[HSE06] monoclinic Ga5As5H5IBr4 (Cm): calculated band gap in the presence of spin-orbit coupling = 1.47 eV
[r2SCAN+rVV10] orthorhombic Rb5AuO2 (Cmcm): average Bader volume of Rb = 29.9 Å3, average Bader volume of Au = 49.5 Å3, average Bader volume of O = 21.7 Å3
[r2SCAN] cubic YMgPdCu (F-43m): volume-specific absorption cross-section σ_abs/V of a small sphere in H₂O (400–700 nm) = 38 μm²/μm³, volume-specific absorption cross-section σ_abs/V of a small sphere in H₂O (700–1350 nm) = 2.7 μm²/μm³
[HSE06] monoclinic W2OF8 (C2/m), biaxially strained by +3.6% in the (001) plane: calculated minimum direct energy gap = 1.213 eV
[HSE06] orthorhombic AgAlSeS(011) surface (I212121), top layer S, then Al, from the bulk band edges: E_vac − E_VBM = 6.7 eV
[r2SCAN] AuAg (P4/nmm): ΔHf = 0.0 eV/atom [measured: Ag0.5Au0.5 (alloy, Fm-3m): formation enthalpy = -0.95 kcal/mol (solid solution)]
[PBEsol+U, on the structure from r2SCAN+U, of the electrons alone, at long wavelengths] FeTi2NbO8 (Amm2): refractive index (RI) = 2.763, optical birefringence = 0.198
[SOGGA] scandium aluminate, (010)-cut slab, approximately 8 Å thick, indexed in the ordered unit cell, with In on the outermost Sc sites: E_vac − E_VBM = 5.6 eV
[MS-B86bl] Ca2AgGa5 (P21/m), neutral C interstitial, 32-atom cell: N(E) within ~0.4 eV of EF = 0.304 states/eV per atom
[r2SCAN] CdAlSbTe (R3m), (11-20) surface (remark: on (11−20), next to Al and Sb): activation barrier Ea for dissociating gaseous H2 on the surface with the exchange-correlation functional employed = 0.99 eV, energy of the H2 splitting transition state in the functional used for this attempt = 0.99 eV, energy of H2 fragments coadsorbed on neighboring sites, in the trial's functional = 0.23 eV
[HSE06] tetragonal Cu6NbVSe8 (P-42m): calculated bandgap = 1.8 eV
[r2SCAN] L12 trinickel aluminide: N(E) within ~0.4 eV of EF = 0.629 states/eV per atom, spin polarization P close to the Fermi level = -50.51 %, maximum atom-resolved spin moment = 0.329 μ_B [measured: ordered moment = 0.075 μB (cubic Cu3Au type (L1_2), for Ni, magnetisation)]
[HSE06] 2H-molybdenum disulphide (P63/mmc), O on the S site adjacent to N on the S site (remark: N_S–O_S(0) has its parts in two layers): E_bind (isolated defects minus complex) for (N(S)-O(S))^0 formed from N(S)^0 + O(S)^0 = 0.00 eV
[N12-SX] orthorhombic LiLa2O3H(010) surface (Immm), slab thickness = 3.7 Å: E_vac − E_CBM = 1.0 eV
[r2SCAN+rVV10] triclinic copper nitrate (P-1): calculated lowest direct bandgap = 1.02 eV
[r2SCAN] rhombohedral KTlO2(11-20) surface (R-3m), slab thickness = 3.4 Å: E_vac − E_CBM = 2.7 eV